With r2SCAN meta-GGA, we obtain for FeCr3S6 (R-3) a largest atomic moment of 3.67 μB, a magnetisation of 0.27 T and a lead of parallel spins over the best other order of -102 meV per magnetic atom. With HSE06 hybrid DFT, we obtain for I3 N3 Ti2 Zr1 (P21/m, #11) a calculated band gap of 1.10 eV. With DFT (PBE), we obtain for Al1 Cu1 Ir1 Ni1 (P4mm, #99) a density of states within about 0.2 eV of the Fermi level of 0.663 states/eV per atom and a mean Fermi velocity of 3.193 10⁵ m/s. Calculations on MgTi2CdC (P3m1) with DFT (PBEsol) yield a resistivity at 300 K of a square wire 8 nm wide of 22.0 μΩ cm. With DFT (PBEsol), we obtain for Al1 In2 N3 (P-3m1, #164) (uniaxial strain ε = -1.2% along [0001]) a hole mass (harmonic mean over directions) of 0.690 m_e, a shear modulus (Hill average) of 120.3 GPa, a Young's modulus (Hill average) of 302.5 GPa, an elastic constant C11 of 369.2 GPa and an elastic constant C12 of 137.7 GPa. With DFT (PBE), we obtain for D019 Co3Pt (P63/mmc) a magnetic moment of 1.42 μB per atom. Calculations on zirconium carbosulfide MAX phase (P63/mmc, #194) with r2SCAN meta-GGA yield a phonon-limited resistivity at 300 K of 16.1 μΩ cm. Experiment gives it a resistivity of 176 μΩ cm (211 MAX phase, hexagonal, ceramic, 99.2% dense, 293.15 K, four-probe). With r2SCAN meta-GGA, we obtain for the (1 1 1) Ga1 Ir2 Zr1 surface (Fm-3m, #225) a surface energy of 1.75 J/m². With DFT (PBE), we obtain for Al1 Co2 Ta1 (P4/mmm, #123) a density of states within about 0.2 eV of the Fermi level of 0.744 states/eV per atom and a mean Fermi velocity of 3.635 10⁵ m/s. Calculations on Br1 Cl2 Cs1 Cu1 (I4/mcm, #140) with r²SCAN+rVV10 yield a shear modulus of 13 GPa and a Young's modulus of 33 GPa. Calculations on Na1 S2 Sc1 (R-3m, #166) with r²SCAN+rVV10 yield a magnetic moment of 0.00 μB per atom. With PBE+D3(BJ), we obtain for berndtite (tin disulfide) (P-3m1, #164) (-0.75% (0001) biaxial strain) (remark: doubtful: the cell may not be fully relaxed) a calculated smallest direct gap of 1.869 eV. Experiment gives unstrained SnS2 (CdI2 type (C6), P-3m1) a smallest direct gap of 2.88 eV (direct transition, optical absorption). Calculations on antifluorite lithium selenide (Fm-3m, #225) with PET-MAD-S 1.6 (machine-learned potential) yield a volume of 17.9 Å³ per atom. Experimentally, it has a volume of 18.05 Å³/atom (diffraction). Calculations on zincblende cadmium telluride with r2SCAN meta-GGA yield a calculated band gap of 1.17 eV. When it is measured, the band gap is 1.4 eV (zincblende). With DFT (PBEsol), we obtain for C2 Pt1 Rb2 (P-3m1, #164) ((0001) plane strained biaxially by +3%, remaining dimensions unchanged) an electron effective mass of 0.26 electron masses. Calculations on Au1 Cd2 Sc1 Te4 (R-3m, #166) with r2SCAN meta-GGA yield a density of 5.85 g/cm³, an energy above competing phases of 65 meV/atom and a cohesive energy of 3.02 eV/atom. With r2SCAN meta-GGA, we obtain for Ca1 Co1 Cu1 O6 Sm1 (Cm, #8) a volume of 10.6 Å³ per atom. With r2SCAN meta-GGA, we obtain for NaHoIn6 (Fm-3m) an energy above competing phases of 18 meV/atom and a states at Fermi level of 0.46 per eV per atom. Calculations on As1 Li1 O5 Th3 (P4/nmm, #129) with r2SCAN meta-GGA yield a density of 8.99 g/cm³, an energy above competing phases of 1 meV/atom and a cohesive energy of 7.11 eV/atom. With r²SCAN+D4, we obtain for BiAlBr6 (C2/m) a density of 4.19 g/cm³ and an energy above competing phases of 27 meV/atom. Calculations on B19 AuCd (Pmma, #51) with DFT (PBEsol) yield a phonon-limited resistivity at 300 K along the best direction of 5.55 μΩ cm, a ratio of the highest to the lowest resistivity by direction of 1.21, a phonon-limited resistivity at 77 K by Ziman's formula of 1.45 μΩ cm, a rise of the phonon-limited resistivity with temperature at 300 K of 0.34 % per K, a Drude lifetime of the electrons at 300 K of 10.1 fs and a plasma energy in PBEsol of 8.79 eV. With HSE06 defect energies with mass action, we obtain for WSe2 grown at 1000 °C (anion share 0.75) with Nb at a doping level of 10^20.6 cm⁻³ (remark: an upper limit) a log10 of the compensating charge per cm³ of 12. Calculations on BeThN2 (R-3m) with r2SCAN meta-GGA yield a density of 6.80 g/cm³, an energy above competing phases of 110 meV/atom and a cohesive energy of 6.30 eV/atom. When BeThN2 (hexagonal) is measured, the density is 9.464 g/cm³ (X-ray density). With r2SCAN meta-GGA, we obtain for A-type yttrium oxide a density of 5.54 g/cm³, an energy above competing phases of 55 meV/atom and a cohesive energy of 7.17 eV/atom. Experimentally, Y2O3 (cubic, Ia-3) has a density of 5 g/cm³ and a cohesive energy of 7.27 eV per atom (atomization enthalpy at 298 K, thermochemical cycle).